First-principles data

According to r2SCAN+SOC, monoclinic Pd$_2$In in C2/m, monoclinic has a volume of 16 Å³/atom. At the r2SCAN+rVV10 level, cubic Sr$_3$Rh$_4$Bi$_4$ in I$\bar{4}$3m, cubic shows a volume of 26 Å³/atom. At the mBEEF level, cubic Cs$_2$FeCdC$_6$N$_6$ in Fm$\bar{3}$m, cubic (under 2 GPa) shows a volume of 19 Å³/atom. According to rVV10, hexagonal ordered Mo$_{0.5}$W$_{0.5}$SeTe in P$\bar{6}$m2, hexagonal has a volume of 24 Å³/atom. According to optB88-vdW, rhombohedral Ta$_7$Mo in R$\bar{3}$m, rhombohedral has a volume of 18 Å³/atom. At the PET-OMat-S (machine-learned potential) level, LaRhNiSnSb in P4/nmm (-3% biaxial strain in the (100) plane) shows a volume of 20 Å³/atom. According to r²SCAN, TaMnRu2 in P4/mmm has a volume of 15 Å³/atom. According to CAM-B3LYP, cubic Mg$_6$TiO$_8$ in Fm$\bar{3}$m, cubic has a volume of 10 Å³/atom. At the PBEsol level, cubic SrRuO$_3$ in Pm$\bar{3}$m, cubic (remark: doubtful) shows a volume of 12 Å³/atom. In the lab, SrRuO3 (Pnma) shows a volume of 12.08 Å³/atom (diffraction). At the r²SCAN level, Ag4InGaO8 in I-4 shows a volume of 12 Å³/atom. At the MS-PBEl level, tetragonal Al$_2$SiS in I$\bar{4}$2d, tetragonal shows a volume of 22 Å³/atom. According to LDA, rhombohedral Ba$_2$Co$_7$As$_{24}$ in R$\bar{3}$, rhombohedral has a volume of 17 Å³/atom. At the r2SCAN+rVV10 level, rhombohedral BaPaAs$_2$ in R$\bar{3}$m, rhombohedral shows a volume of 30 Å³/atom. At the PET-OMat-S (machine-learned potential) level, monoclinic Pd$_8$Sn$_3$Pb in Pm, monoclinic shows a volume of 18 Å³/atom. At the r²SCAN level, monoclinic Li$_3$MgRu$_4$Zn$_4$ in Cm, monoclinic shows a volume of 13 Å³/atom. At the PBEsol level, monoclinic TiSb$_2$ in C2/m, monoclinic shows a volume of 22 Å³/atom. Experimentally, TiSb2 (I4/mcm) has a volume of 21.51 Å³/atom (293 K, diffraction).